Calculated properties

PBEsol+DMFT gives orthorhombic CoAg₂Ni₆Cu₆ (space group Fmm2, #42) a Sommerfeld constant of 132.69 mJ/(mol K²).
r2SCAN, harmonic, at constant volume predicts that cubic TiNbRu₂ (space group Pm3̄m, #221) has a r²SCAN-calculated harmonic lattice heat capacity Cv at 298 K of 93.6 J/(mol K).
r²SCAN gives Ta2Rh9Cu (space group P4/mmm) an energy above the hull (EAH) of 27 meV per atom, a cohesive energy (E_coh) of 6.14 eV per atom, a density of states at the Fermi energy of 0.86 per eV per atom, a bare Sommerfeld coefficient of 24.4 mJ/(mol K²), a crystallographic density Dx of 13.27 g cm⁻³ and an E_form (SOC) of -0.405 eV per atom.
r2SCAN+U predicts that GaCr(BO3)2 (space group R-3) has a constant-volume heat capacity (Cv, 50 K) of 7 J/(mol K), a constant-volume heat capacity (Cv, 100 K) of 39 J/(mol K), a constant-volume heat capacity (Cv, 200 K) of 106 J/(mol K), a constant-volume heat capacity (Cv, 298 K) of 148 J/(mol K), a constant-volume heat capacity (Cv, 600 K) of 208 J/(mol K) and a constant-volume heat capacity (Cv, 1000 K) of 232 J/(mol K).
PBEsol+DMFT gives cubic NbMoRuCo (space group F4̄3m, #216) ([111] axis strained uniaxially by +2.4%) a Sommerfeld constant of 14.412 mJ/(mol K²).
PBEsol+DMFT gives GdTi2Mn3 (space group P4/mmm) (remark: not the ground state) a Sommerfeld constant of 54.930 mJ/(mol K²).
r²SCAN predicts that triclinic NaCuZr₂F₁₁ (space group P1̄, #2) has an entropy of lattice vibrations at 50 K of 40 J/(mol K), an entropy of lattice vibrations at 100 K of 123 J/(mol K), an entropy of lattice vibrations at 200 K of 274 J/(mol K), an entropy of lattice vibrations at 298 K of 393 J/(mol K), an entropy of lattice vibrations at 600 K of 630 J/(mol K) and an entropy of lattice vibrations at 1000 K of 816 J/(mol K).
r²SCAN gives Ru2GaSn (space group P4/mmm) an energy above the hull (EAH) of 39 meV per atom, a cohesive energy (E_coh) of 4.86 eV per atom, a density of states at the Fermi energy of 0.35 per eV per atom, a bare Sommerfeld coefficient of 3.28 mJ/(mol K²), a crystallographic density Dx of 10.82 g cm⁻³ and an E_form (SOC) of -0.185 eV per atom.
PBEsol+DMFT predicts that tetragonal V₂In (space group I4/mmm, #139) (biaxially strained by -3% in the (001) plane) has a Sommerfeld constant of 6.450 mJ/(mol K²).
PBEsol+DMFT gives monoclinic IrCo₄ (space group C2/m, #12) ([100] axis strained uniaxially by -0.8%) a Sommerfeld constant of 50.30 mJ/(mol K²).
PBEsol+DMFT gives MoAlO2 (space group R-3m) (at 8 GPa) a Sommerfeld constant of 3.008 mJ/(mol K²).
r²SCAN gives tetragonal SrPdSnGe₂ (space group I4mm, #107) an energy above the hull (EAH) of 31 meV per atom, a cohesive energy (E_coh) of 3.92 eV per atom, a density of states at the Fermi energy of 0.34 per eV per atom, a bare Sommerfeld coefficient of 4.05 mJ/(mol K²), a crystallographic density Dx of 6.71 g cm⁻³ and an E_form (SOC) of -0.540 eV per atom.
r2SCAN+rVV10 predicts that monoclinic AgSn₂SbSe₄ (space group P2/m, #10) has an energy above the hull (EAH) of 51 meV per atom, a cohesive energy (E_coh) of 3.27 eV per atom, a density of states at the Fermi energy of 0.13 per eV per atom, a bare Sommerfeld coefficient of 2.40 mJ/(mol K²), a crystallographic density Dx of 6.53 g cm⁻³ and an E_form (SOC) of -0.301 eV per atom.
r2SCAN, harmonic predicts that rock salt ScSe has a r2SCAN first phonon gap ω_top/ω_bottom (no gap = 1) of 1, a ZPVE (r²SCAN) of 28.6 meV per atom and a r2SCAN vibrational entropy at 298 K of 70.8 J/(mol K).
r²SCAN predicts that orthorhombic ScZrGa₄ (space group Imm2, #44) has an energy above the hull (EAH) of 1 meV per atom, a cohesive energy (E_coh) of 4.14 eV per atom, a density of states at the Fermi energy of 0.37 per eV per atom, a bare Sommerfeld coefficient of 5.22 mJ/(mol K²) and a crystallographic density Dx of 6.56 g cm⁻³.
r²SCAN gives tetragonal HfCuGe₂ (space group P4/nmm, #129) a constant-volume heat capacity (Cv, 50 K) of 29.2 J/(mol K), a constant-volume heat capacity (Cv, 100 K) of 66.4 J/(mol K), a constant-volume heat capacity (Cv, 200 K) of 89.2 J/(mol K), a constant-volume heat capacity (Cv, 298 K) of 94.8 J/(mol K), a constant-volume heat capacity (Cv, 600 K) of 98.4 J/(mol K) and a constant-volume heat capacity (Cv, 1000 K) of 99.2 J/(mol K).
r2SCAN+U+rVV10 gives Tl4CrBr7 (space group C2/m) an energy above the hull (EAH) of 58 meV per atom, a density of states at the Fermi energy of 0.16 per eV per atom, a bare Sommerfeld coefficient of 4.6 mJ/(mol K²), a crystallographic density Dx of 6.27 g cm⁻³ and an E_form (SOC) of -0.861 eV per atom.
PET-OMat, by thermodynamic integration gives orthorhombic NbFeAl (space group Amm2, #38) a melting temperature Tm calculated with a foundation potential of 1405 K, a latent heat of fusion (universal MLIP) of 65.7 kJ/mol and a relative volume change upon melting from a universal machine-learning interatomic potential of 4.2 %.
r2SCAN, quasi-harmonic to first order, at constant pressure, with the electrons' part, if any gives hexagonal Hf₃Nb₂Ga₃ (space group P6₃/mcm, #193) a CP (r²SCAN, T = 300 K) of 193.6 J/(mol K).
r²SCAN predicts that hexagonal Ti₆NiAl₂ (space group P6̄2m, #189) has an energy above the hull (EAH) of 33 meV per atom, a cohesive energy (E_coh) of 4.75 eV per atom, a density of states at the Fermi energy of 0.96 per eV per atom, a bare Sommerfeld coefficient of 20.34 mJ/(mol K²) and a crystallographic density Dx of 4.57 g cm⁻³.
r²SCAN predicts that Y6C2PTe3 (space group C2/m) has an energy above the hull (EAH) of 8 meV per atom, a cohesive energy (E_coh) of 5.50 eV per atom, a density of states at the Fermi energy of 0.24 per eV per atom, a bare Sommerfeld coefficient of 6.8 mJ/(mol K²), a crystallographic density Dx of 5.70 g cm⁻³ and an E_form (SOC) of -1.322 eV per atom.
r²SCAN predicts that monoclinic NaCuOsO₅ (space group C2/c, #15) has an energy above the hull (EAH) of 72 meV per atom, a cohesive energy (E_coh) of 4.54 eV per atom, a density of states at the Fermi energy of 0.03 per eV per atom, a bare Sommerfeld coefficient of 0.56 mJ/(mol K²), a crystallographic density Dx of 5.93 g cm⁻³ and an E_form (SOC) of -1.134 eV per atom.
r²SCAN gives YNiGa2 (space group Cmcm) an energy above the hull (EAH) of 14 meV per atom, a cohesive energy (E_coh) of 4.31 eV per atom, a density of states at the Fermi energy of 0.35 per eV per atom, a bare Sommerfeld coefficient of 3.32 mJ/(mol K²) and a crystallographic density Dx of 6.95 g cm⁻³.
r²SCAN gives monoclinic Ta₄V₂Ge₃C₃ (space group C2/c, #15) an energy above the hull (EAH) of 14 meV per atom, a cohesive energy (E_coh) of 6.83 eV per atom, a density of states at the Fermi energy of 0.37 per eV per atom, a bare Sommerfeld coefficient of 10.4 mJ/(mol K²), a crystallographic density Dx of 11.18 g cm⁻³ and an E_form (SOC) of -0.528 eV per atom.
r²SCAN predicts that orthorhombic Sc₂Zn₃Ga (space group Pmm2, #25) has an energy above the hull (EAH) of 19 meV per atom, a cohesive energy (E_coh) of 3.04 eV per atom, a density of states at the Fermi energy of 0.51 per eV per atom, a bare Sommerfeld coefficient of 7.20 mJ/(mol K²) and a crystallographic density Dx of 5.73 g cm⁻³.
PBEsol+DMFT predicts that monoclinic PtPd₆Ag₂ (100) (space group C2/m, #12) (t_film = 8.3 Å) has a Sommerfeld constant of 22.581 mJ/(mol K²).
PBEsol+DMFT predicts that trigonal Ta₂NbS₆ (space group P3̄1m, #162) (fixed Ta₂CrS₆ cell) has a Sommerfeld constant of 11.673 mJ/(mol K²).
r²SCAN gives hexagonal Mg₃Ag₅Sn (space group P6₃/mcm, #193) an energy above the hull (EAH) of 77 meV per atom, a cohesive energy (E_coh) of 2.61 eV per atom, a density of states at the Fermi energy of 0.24 per eV per atom, a bare Sommerfeld coefficient of 5.22 mJ/(mol K²), a crystallographic density Dx of 7.22 g cm⁻³ and an E_form (SOC) of -0.079 eV per atom.
GGA-PBEsol gives monoclinic HfSiO₄ (space group P2₁/m, #11) a frequency of the lowest Γ-point optical mode (negative values denote imaginary frequencies) of 80.87 cm⁻¹, an average linear CTE at 300 K of 7.338 ppm/°C, an average Grüneisen parameter at 300 K of 1.230, a heat capacity Cp at 300 K of 101.52 J/(mol K) and an entropy at 298.15 K of 93.06 J/(mol K). As measured, HfSiO4 (I41/amd) has a linear thermal expansion coefficient of 3.6 10⁻⁶/K (298 to 1573 K, XRD).
PET-OMat, harmonic, on a structure that the potential relaxed and DFT didn't gives orthorhombic Y₄ZrSi (space group Pbcm, #57) a MLIP ratio of the top to the bottom of the first phonon gap (1 if gapless) of 1, a ZPE (MLIP) of 24.5 meV per atom and a MLIP vibrational entropy S_vib at 298 K of 236.4 J/(mol K).
r2SCAN+U gives Ni2PaTeO8 (space group Cmmm) an energy above the hull (EAH) of 128 meV per atom, a density of states at the Fermi energy of 0.24 per eV per atom, a bare Sommerfeld coefficient of 6.7 mJ/(mol K²), a crystallographic density Dx of 7.20 g cm⁻³ and an E_form (SOC) of -1.862 eV per atom.
PBEsol+DMFT gives trigonal VSn₃S₈ (space group P3m1, #156) a Sommerfeld constant of 59.84 mJ/(mol K²).